{"formula": "trigonal Ag2 Co3 Ru3", "sg": "P3m1, No. 156", "case": "lattice fixed to that of Co3Ag2Cu3", "xc": "PBEsol+DMFT", "Sommerfeld coefficient [mJ/(mol K²)]": 43.776}
{"formula": "tetragonal Cr1 Fe5 Si2", "sg": "I4/mmm, No. 139", "xc": "PBEsol+DMFT", "Sommerfeld coefficient [mJ/(mol K²)]": 44.144}
{"formula": "cubic Co4 Rh1 Ta1", "sg": "F-43m, No. 216", "xc": "PBEsol+DMFT", "Sommerfeld coefficient [mJ/(mol K²)]": 63.54}
{"formula": "TiCo6Al6", "sg": "Immm", "xc": "PBEsol+DMFT", "Sommerfeld coefficient [mJ/(mol K²)]": 60.23}
{"formula": "tetragonal Ca1 Pt2 Ti2", "sg": "I4/mmm, No. 139", "xc": "PBEsol+DMFT", "Sommerfeld coefficient [mJ/(mol K²)]": 8.550}
{"formula": "trigonal Hf1 S5 Se1 Ti2", "sg": "P3m1, No. 156", "xc": "PBEsol+DMFT", "Sommerfeld coefficient [mJ/(mol K²)]": 1.062}
{"formula": "Hf3TiCu2", "sg": "Amm2", "xc": "PBEsol+DMFT", "Sommerfeld coefficient [mJ/(mol K²)]": 7.044}
{"formula": "tetragonal Co4 Ga3 Ge1", "sg": "P4/mmm, No. 123", "xc": "PBEsol+DMFT", "Sommerfeld coefficient [mJ/(mol K²)]": 32.296}
{"formula": "tetragonal In4 Ni1 Pd1", "sg": "P4/mmm, No. 123", "xc": "PBEsol+DMFT", "Sommerfeld coefficient [mJ/(mol K²)]": 6.378}
{"formula": "NiCuSn", "sg": "I4mm", "case": "at 8 GPa", "xc": "PBEsol+DMFT", "Sommerfeld coefficient [mJ/(mol K²)]": 2.916}
{"formula": "cubic Co1 Rh2 S4", "sg": "Fd-3m, No. 227", "xc": "PBEsol+DMFT", "Sommerfeld coefficient [mJ/(mol K²)]": 9.254}
{"formula": "tetragonal Te4 Ti5", "sg": "I4/m, No. 87", "xc": "PBEsol+DMFT", "Sommerfeld coefficient [mJ/(mol K²)]": 22.311}
{"formula": "monoclinic Ni3 Se4 Te2", "sg": "C2/m, No. 12", "xc": "PBEsol+DMFT", "Sommerfeld coefficient [mJ/(mol K²)]": 14.364}
{"formula": "Ti2S3Te", "sg": "P3m1", "case": "at 4 GPa", "xc": "PBEsol+DMFT", "Sommerfeld coefficient [mJ/(mol K²)]": 4.608}
{"formula": "tetragonal Al8 Rh1", "sg": "I4/mmm, No. 139", "xc": "PBEsol+DMFT", "Sommerfeld coefficient [mJ/(mol K²)]": 11.106}
{"formula": "tetragonal Co1 Fe1 Ru4 Sc6", "sg": "P4/mmm, No. 123", "case": "periodic 1/1 multilayer", "xc": "PBEsol+DMFT", "Sommerfeld coefficient [mJ/(mol K²)]": 55.72}
{"formula": "V6ON5", "sg": "I4/mmm", "case": "on the lattice of Nb6ON5", "xc": "PBEsol+DMFT", "Sommerfeld coefficient [mJ/(mol K²)]": 54.05}
{"formula": "LaFeSi", "sg": "P4/nmm", "case": "-1.5% biaxial strain in the (100) plane", "xc": "PBEsol+DMFT", "Sommerfeld coefficient [mJ/(mol K²)]": 9.363}
{"formula": "Mo2IrSi3", "sg": "P4/mmm", "case": "+1% biaxial strain in the (110) plane", "xc": "PBEsol+DMFT", "Sommerfeld coefficient [mJ/(mol K²)]": 10.296}
{"formula": "trigonal Ta3 Ti1 W2", "sg": "P3m1, No. 156", "xc": "PBEsol+DMFT", "Sommerfeld coefficient [mJ/(mol K²)]": 15.006}
{"formula": "hexagonal FeTe", "xc": "PBEsol+DMFT", "Sommerfeld coefficient [mJ/(mol K²)]": 38.82, "expt.": "FeTe (P4/nmm): Sommerfeld coefficient = 33.4 mJ/(mol K²) (with 8 to 12% excess iron, at a low temperature, from the heat capacity, on a single crystal)"}
{"formula": "orthorhombic Co1 Gd1 Pb1 Si2", "sg": "Ama2, No. 40", "xc": "PBEsol+DMFT", "Sommerfeld coefficient [mJ/(mol K²)]": 4.735}
{"formula": "L21 ScCo2Sn", "case": "biaxially strained by +1.5% in the (001) plane", "xc": "PBEsol+DMFT", "Sommerfeld coefficient [mJ/(mol K²)]": 32.096}
{"formula": "Rh4NiCu5", "sg": "P3m1", "xc": "PBEsol+DMFT", "Sommerfeld coefficient [mJ/(mol K²)]": 45.96}
{"formula": "CoIr2Si6", "sg": "P-3m1", "xc": "PBEsol+DMFT", "Sommerfeld coefficient [mJ/(mol K²)]": 7.128}
{"formula": "tetragonal Al3 Co2 Ir1", "sg": "P4/mmm, No. 123", "xc": "PBEsol+DMFT", "Sommerfeld coefficient [mJ/(mol K²)]": 10.950}
{"formula": "orthorhombic Pt5 Ti1", "sg": "Cmmm, No. 65", "xc": "PBEsol+DMFT", "Sommerfeld coefficient [mJ/(mol K²)]": 11.838}
{"formula": "cubic N1 Ni8", "sg": "Fm-3m, No. 225", "xc": "PBEsol+DMFT", "Sommerfeld coefficient [mJ/(mol K²)]": 83.430}
{"formula": "hexagonal C2 Cd1 Ga1 Mn4", "sg": "P-6m2, No. 187", "case": "lattice fixed to that of Mn4ZnGaC2", "xc": "PBEsol+DMFT", "Sommerfeld coefficient [mJ/(mol K²)]": 170.16}
{"formula": "orthorhombic Co1 Ir1 Ta1", "sg": "Cmmm, No. 65", "xc": "PBEsol+DMFT", "Sommerfeld coefficient [mJ/(mol K²)]": 4.188}
{"formula": "tetragonal Mn6 N2 Sn1 Zn1", "sg": "P4/mmm, No. 123", "case": "lattice fixed to that of Mn6ZnGeN2", "xc": "PBEsol+DMFT", "Sommerfeld coefficient [mJ/(mol K²)]": 127.8}
{"formula": "orthorhombic C2 Cr1 V4 Zr1", "sg": "Amm2, No. 38", "case": "periodic 1/1 multilayer", "xc": "PBEsol+DMFT", "Sommerfeld coefficient [mJ/(mol K²)]": 17.544}